First-principles data

Crystal & Symmetry & Method & Volume [Å³/atom] & lab value \\
\hline
Na$_{2}$FeGeS$_{4}$ & I$\bar{4}$, tetragonal & DFT (r2SCAN) & 23.0 & - \\
perovskite potassium tantalate & - & DFT (LDA) & 12.3 & volume 12.69 Å³/atom (298 K, diffraction) \\
Li$_{2}$VCl$_{4}$ & Imma, orthorhombic & DFT (r2SCAN) & 19.9 & - \\
germanium & - & GFN1-xTB (tight binding) & 24.4 & volume 22.63 Å³/atom (298 K, diffraction) \\